Computed values

With r²SCAN, we obtain for Ba3Mg2O14Si4Sr (space group Cm) an energy above hull of 1 meV/atom, a cohesive energy of 6.13 eV/atom and a density of 4.12 g/cm³.

With r²SCAN+rVV10, we obtain for AgCl4KRb2 (space group Cmcm) an energy above hull of 61 meV/atom, a cohesive energy of 3.20 eV/atom and a density of 3.03 g/cm³.

Calculations on FeRuTe4 (space group P2/m) with r²SCAN yield an energy above hull of 20 meV/atom, a cohesive energy of 3.56 eV/atom, a density of 8.32 g/cm³ and a formation energy with spin-orbit coupling of -0.215 eV/atom.

Calculations on Cl7Rb3W (space group P4/mbm) with r²SCAN+U+rVV10 yield an energy above hull of 45 meV/atom and a density of 3.49 g/cm³.

Calculations on In3AlF6 (space group Fm-3m) with r²SCAN yield an energy above hull of 113 meV/atom, a cohesive energy of 4.16 eV/atom and a density of 4.76 g/cm³.

Calculations on Li2Ga2GeS6 (space group Fdd2) with r²SCAN yield an energy above hull of 33 meV/atom, a cohesive energy of 3.71 eV/atom and a density of 2.89 g/cm³.

With r²SCAN+rVV10, we obtain for Ac4N2STe2 (space group C2/m) an energy above hull of 0.0 meV/atom, a cohesive energy of 5.64 eV/atom, a density of 7.74 g/cm³ and a formation energy with spin-orbit coupling of -1.963 eV/atom.

With r²SCAN, we obtain for Eu6O12Se (space group R-3) an energy above hull of 1 meV/atom, a cohesive energy of 5.30 eV/atom and a density of 7.39 g/cm³.

With r²SCAN, we obtain for La4O7Pt (space group C2/m) an energy above hull of 14 meV/atom, a cohesive energy of 6.63 eV/atom, a density of 7.67 g/cm³ and a formation energy with spin-orbit coupling of -3.187 eV/atom.

With r²SCAN, we obtain for Cr6Ge6Ho (space group Amm2) (remark: One compound that might be among its lowest competing phases, Cr11Ge8 (from the Materials Project, space group Pnma, with 76 atoms in its primitive cell), went uncalculated, so the energy above the hull may be too low) an energy above hull of 9 meV/atom.

With r²SCAN, we obtain for FSeY (space group P2_1/m) an energy above hull of 12 meV/atom, a cohesive energy of 5.71 eV/atom and a density of 4.83 g/cm³.

Calculations on O4TiV (space group Cm) with r²SCAN+U yield an energy above hull of 28 meV/atom and a density of 3.99 g/cm³.

Calculations on Fr2GeOS2 (space group C2/m) with r²SCAN+rVV10 yield an energy above hull of 0.0 meV/atom, a density of 5.17 g/cm³ and a formation energy with spin-orbit coupling of -1.397 eV/atom.

With r²SCAN+U, we obtain for F6MnNiZn (space group P-31c) an energy above hull of 10 meV/atom and a density of 4.57 g/cm³.

Calculations on N3PSm (space group C2/c) with r²SCAN (remark: 4f levels left out) yield an energy above hull of 251 meV/atom and a density of 5.92 g/cm³.

Calculations on Na4S8ScTb3 (space group R-3m) with r²SCAN yield an energy above hull of 11 meV/atom and a density of 4.07 g/cm³.

With r²SCAN+rVV10, we obtain for AgCs2S4V (space group Fddd) an energy above hull of 0.0 meV/atom, a cohesive energy of 3.91 eV/atom and a density of 3.79 g/cm³.

With r²SCAN+U, we obtain for CaMoO3 (space group P2_1/c) an energy above hull of 0.0 meV/atom and a density of 5.10 g/cm³. In experiments on CaMoO3 (perovskite type, Pnma), the density is 5.171 g/cm³ (X-ray cell volume).

Calculations on O6Ra2ScU (space group Fm-3m) with r²SCAN+U yield an energy above hull of 0.0 meV/atom and a density of 8.69 g/cm³.

With r²SCAN+rVV10, we obtain for Ce2K3Se6Tl (space group C2/m) an energy above hull of 23 meV/atom, a cohesive energy of 4.10 eV/atom, a density of 4.83 g/cm³ and a formation energy with spin-orbit coupling of -1.592 eV/atom.

Calculations on FeLi2O6Pu (space group R3) with r²SCAN+U yield an energy above hull of 79 meV/atom and a density of 6.38 g/cm³.

With r²SCAN+rVV10, we obtain for Bi3B5O12 (space group Pnma) an energy above hull of 16 meV/atom, a cohesive energy of 5.86 eV/atom, a density of 6.25 g/cm³ and a formation energy with spin-orbit coupling of -2.125 eV/atom.

Calculations on Ca6In2N (space group Fm-3m) with r²SCAN yield an energy above hull of 0.0 meV/atom, a cohesive energy of 3.10 eV/atom and a density of 3.18 g/cm³.

With r²SCAN+U, we obtain for TlHg2UI6 (space group R-3) an energy above hull of 175 meV/atom and a density of 5.92 g/cm³.